First-principles data

Within r2SCAN+rVV10, SrGeOS2 (space group P2_12_12_1, orthorhombic) is found to have a mean atomic volume of 22.6 A^3/atom.
CuAu-ordered GaAlN2 (space group P-4m2) (+0.8% biaxial strain in the (001) plane) was studied in LAK, where its mean atomic volume equals 11.2 A^3/atom.
Sc2PCl2 (space group R-3m, rhombohedral) was studied in r2SCAN+rVV10, where its mean atomic volume equals 21.1 A^3/atom.
Within r²SCAN, LiPdTe (space group F-43m, cubic) is found to have a mean atomic volume of 19.8 A^3/atom.
In the lab, K2ZnF4 (I4/mmm) shows a volume of 15.42 Å³/atom (diffraction). Within r²SCAN, layered perovskite K2ZnF4 is found to have a mean atomic volume of 15.3 A^3/atom.
CsAcMgTe3 (space group Cmcm, orthorhombic) was studied in PBEsol, where its mean atomic volume equals 41.1 A^3/atom.
ScInN2 (space group R3m, rhombohedral) (at 2.5 GPa) was studied in vdW-DF-cx, where its mean atomic volume equals 14.8 A^3/atom.
LuSc(BO3)2 (space group P2/c, monoclinic) was studied in r²SCAN, where its mean atomic volume equals 10.7 A^3/atom.
Within r²SCAN, Rh2TaGa (space group Fm-3m, cubic) is found to have a mean atomic volume of 14.9 A^3/atom.
In the lab, CsSnCl3 (Pm-3m) shows a volume of 33.35 Å³/atom (diffraction). cubic CsSnCl3 was studied in PBE, where its mean atomic volume equals 35.7 A^3/atom.
YTh3C2 (space group R3m, rhombohedral) was studied in PBEsol, where its mean atomic volume equals 23.1 A^3/atom.
Within PBE, ThAu2Si2 (space group I4/mmm) is found to have a mean atomic volume of 19.4 A^3/atom.
Cd3Se2Te (space group P-3m1, trigonal) was studied in PBEsol, where its mean atomic volume equals 23.9 A^3/atom.
As measured, HgPt2Se3 (C2/m) has a volume of 23.82 Å³/atom (diffraction). Within r2SCAN+rVV10, HgPt2Se3 (space group R-3m, rhombohedral) is found to have a mean atomic volume of 24.4 A^3/atom.
Measurements on unstrained YC2 (I4/mmm) find a volume of 13.95 Å³/atom (diffraction). CaC2-type YC2 (uniaxial [001] strain of -3%) was studied in PET-OMat-S (machine-learned potential), where its mean atomic volume equals 13.6 A^3/atom.
Sr4SnSi3 (space group Pmm2, orthorhombic) was studied in r²SCAN, where its mean atomic volume equals 29.5 A^3/atom.